{"formula": "Ge2SnTe4", "sg": "C2/m", "case": "(001) biaxial strain, ε = -0.8%", "xc": "PBEsol", "cell volume per atom [Å3/atom]": 28.7}
{"formula": "CaTi2O5", "sg": "Pmmn", "xc": "r2SCAN", "rms displacement of Ca along the a axis at 298 K [angstrom]": 0.077, "root-mean-square displacement of calcium atoms along b at 298 K [angstrom]": 0.098, "√⟨u_c²⟩ of Ca at 298 K [angstrom]": 0.088, "rms displacement of Ti along the a axis at 298 K [angstrom]": 0.062, "root-mean-square displacement of titanium atoms along b at 298 K [angstrom]": 0.063, "√⟨u_c²⟩ of Ti at 298 K [angstrom]": 0.082}
{"formula": "K3AuI2", "sg": "Immm", "xc": "r2SCAN+rVV10", "distance to the convex hull [meV atom⁻¹]": 53, "cohesive energy of the solid [eV per atom]": 2.75, "mass density [g cm⁻³]": 3.87, "energy of formation including the spin-orbit interaction [eV per atom]": -1.133}
{"formula": "Mg2ScTi2VN6", "sg": "P3m1", "xc": "PBEsol", "shear elastic modulus [GPa]": 169, "Young's modulus of elasticity [GPa]": 406}
{"formula": "NbMoSi", "sg": "P-62m", "xc": "PET-OMat-S (machine-learned potential)", "lowest zone-centre optic mode frequency (negative when imaginary) [cm⁻¹]": 75.88}
{"formula": "π-yttrium orthoborate", "xc": "r2SCAN", "shear elastic modulus [GPa]": 102, "Young's modulus of elasticity [GPa]": 257, "Poisson's coefficient ν": 0.26, "mass density [g cm⁻³]": 4.50, "B [GPa]": 174, "universal anisotropy": 0.18, "measured": "bulk modulus 164 GPa (monoclinic pseudo-vaterite, high-pressure powder XRD)"}
{"formula": "SbTeCl", "sg": "P3m1", "xc": "r2SCAN+rVV10", "CBM effective mass [mₑ]": 0.20}
{"formula": "wolframite-type InVO4", "sg": "P2/c", "case": "N on O's site, site 4g at 0.25 0.12 0.61", "xc": "r2SCAN with HSE06 band edges", "spectral width of the emission at T = 300 K (e⁻ capture, initial q = 0) [eV]": 0.62}